| Crystal | Symmetry | System | Method | Remark | Result | measured |
|---|---|---|---|---|---|---|
| potassium cerium boride (KCeB12) | Fm-3m | - | r2SCAN | - | magnetisation μ_0M 0.077 T | - |
| MgZn3Se2Te2 | Cm | - | HSE06 | - | V/N 27.0 Å3/atom | - |
| Cd4AlPTe4 | P-42_1m | - | r2SCAN+rVV10 | - | computed energy gap 1.01 eV | - |
| Mo5Sb4 | I4/m | - | r2SCAN | - | volume-normalized absorption cross section of a small nanosphere in water (400–700 nm) 9.5 μm²/μm³; volume-normalized absorption cross section of a small nanosphere in water (700–1350 nm) 4.7 μm²/μm³ | - |
| SrCuSbSe3 | P2_1/m | - | r2SCAN+rVV10 | - | computed energy gap 0.76 eV | - |
| iron gallium fluoride (FeGaF6) | R-3 | - | r2SCAN+U | - | mean Fe spin magnetic moment including the spin polarization it induces 5 Bohr magnetons | - |
| MgCdAlSi2N5 | I-42d | - | HSE06 | - | computed energy gap 3.93 eV | - |
| TeSe5 | C2 | V(Se), Wyckoff 4c, x = 0.11, y = 0.61, z = 0.34 | r2SCAN+rVV10 with HSE06 band edges | further charges may be stable | charge-state transition level (+/2+) referenced to the VBM 0.17 eV; charge-state transition level (+/2+) under the CBM 1.21 eV; charge-state transition level (-/+) referenced to the VBM 0.48 eV; charge-state transition level (-/+) under the CBM 0.90 eV; charge-state transition level (2-/-) referenced to the VBM 0.76 eV; charge-state transition level (2-/-) under the CBM 0.62 eV | - |
| C22H28I2N4O2PtS2 | P-1 | - | r2SCAN+rVV10 | - | V/N 10.9 Å3/atom | - |
| Pb on CdS(0001) | - | - | r2SCAN with HSE06 band edges | this method failed a lab check: a barrier's change between two contacts on one III–V crystal; this method failed a lab check: a barrier's change between two nitrides or other such compounds on Si or Ge | n-type barrier height 0.0616 eV; p-type barrier height 2.10 eV | Pb on CdS: Schottky barrier for electrons = 0.59 eV (300 K, n-type) |
| intermetallic PaZr2 | P-6m2 | (0001) surface | r2SCAN+rVV10 | - | surface formation energy 1.97 J m-2 | - |
| intermetallic Zr6Zn2In | Immm | - | r2SCAN | - | 4d-projected local density of states at the Fermi level per eV per zirconium atom 1.10; 3d-projected local density of states at the Fermi level per eV per zinc atom 0.027; 5s-projected local density of states at the Fermi level per eV per indium atom 0.014; 5p-projected local density of states at the Fermi level per eV per indium atom 0.23 | - |
| CeAsSe | Pnma | - | r2SCAN | - | spin polarization of the current -48 % | - |
| intermetallic Re8CuAl5 | P4mm | - | Meep, on r2SCAN | - | wire grid polarizer contrast ratio at 365 nm 49.1 dB; wire-grid transmittance T at λ = 365 nm 58 % | - |
| zirconium aluminum carbide (Zr3AlC) | Cmcm | - | r2SCAN | - | pressure derivative of the highest mode frequency 4.6 cm-1/GPa; Grüneisen parameter of the highest-frequency mode 1.11; minimum mode Grüneisen parameter for frequencies at or above 50 cm-1 0.6; volumetric elastic modulus 133 GPa | - |
| intermetallic Ag3Zn4Ga2 | P3m1 | - | r2SCAN | - | N(E_F) 0.26 per eV per atom | - |
| intermetallic Sc4RhNi2 | R-3m | neutral Ni(i), 28 atoms per supercell, pure elements as reference | OFR2 | doubtful: it includes the strain energy of another functional's geometry | ΔE_f -1.10 eV | - |
| ZrPdZn2 | Cmcm | - | r2SCAN | - | size of the Pd NMR quadrupolar coupling C_Q 101 MHz; highest NQR transition frequency for Pd 28.2 MHz; Zn-site V_zz 2.43 ×10²¹ V/m²; η_Q(Zn) 0.57; size of the Zn NMR quadrupolar coupling C_Q 7.16 MHz; highest NQR transition frequency for Zn 2.04 MHz | - |
| lanthanum copper manganese oxide (La4CuMn3O12) | P-1 | - | r2SCAN+U | - | elastic constant C45 -0.3 GPa; elastic constant C46 -2.3 GPa; elastic constant C56 0.7 GPa | - |
| zirconium ruthenium chloride (Zr6RuCl15) | Im-3m | - | r2SCAN | - | mean-field critical temperature 31 K; T_CW 29 K | - |
| intermetallic W2Rh3Pt3 | Pm | - | r2SCAN | - | mean Bader atomic volume of tungsten 12.8 Å3; mean Bader atomic volume of rhodium 14.2 Å3; mean Bader atomic volume of platinum 16.3 Å3 | - |
| SrAgVO4 | P21/m | (101) surface, ending in O over 3 O | r2SCAN | - | isotropic surface stress f (tensile positive) 0.3 N/m | - |
| Ba3CeMnS6 | R-3c | - | r2SCAN+rVV10 | - | net magnetization 0.45 μ_B/atom | - |
| a-ZrO2 with an Ir3In overlayer | - | - | r2SCAN with HSE06 band edges | a learned potential made the glass; doubtful | p-type barrier height 3.639 eV | - |
| CdO (100) deposited on trigonal SiO2 (01-11) | - | - | r2SCAN+rVV10 with HSE06 band edges | - | ΔE_v (film relative to the substrate) 1.92 eV; ΔE_c (film relative to the substrate) -5.07 eV | - |
| rubidium manganese bromide (Rb4MnBr7) | C2/m | - | r2SCAN+U+rVV10 | - | Mn-site V_zz 0.68 ×10²¹ V/m²; η_Q(Mn) 0.22; size of the Mn NMR quadrupolar coupling C_Q 5.44 MHz; highest NQR transition frequency for Mn 1.62 MHz | - |
| BiPdSbO6 | P-31c | - | r2SCAN | - | computed minimum vertical gap between the valence and conduction bands 1.54 eV; computed E_g^SOC 1.42 eV | - |
| strontium tantalum oxide (Sr2Ta2O7) | Cmcm | +2.25% shear deformation between [100] and [001] | mBEEF | - | computed energy gap 3.35 eV | unstrained Sr2Ta2O7 (Cmcm): band gap = 4.6 eV |
| intermetallic Sr5CaMg | P4/mmm | - | r2SCAN | - | 4d-projected local density of states at the Fermi level per eV per strontium atom 0.66; 3d-projected local density of states at the Fermi level per eV per calcium atom 0.32 | - |
| calcium gadolinium oxide (CaGd2O4) | Fd-3m | - | r2SCAN | - | net magnetization 0.00 μ_B/atom | - |
| barium magnesium titanium nitride (BaMg3TiN4) | Cm | at a temperature of 600 K | r2SCAN | - | heat-carrier mean free path (median) 9.1 nm; median group velocity of heat-carrying phonons 3.0 km s⁻¹; thermal-conductivity-weighted median phonon lifetime 3.9 ps | - |
| SbAsSe3 | P21/m | - | r2SCAN + spin-orbit coupling | The undoped crystal's own electrons and holes change the coefficient by 10 μV/K or more up to 10¹⁹ per cm³ at 600 K and up to 10²⁰ at 900 K, and the second set's often at heavier doping and lower temperature too. Those values, of which some even have their sign reversed, hang on the gap, and on giving electrons and holes the same relaxation time. r2SCAN usually makes a gap too narrow. HSE06 gives these bands a gap of 0.54 eV | undoped σ/τ along the least conducting axis at 300 K 0.0031 ×10¹⁸ per Ω m s; undoped σ/τ along the least conducting axis at 600 K 0.22 ×10¹⁸ per Ω m s; undoped σ/τ along the least conducting axis at 900 K 1.2 ×10¹⁸ per Ω m s | - |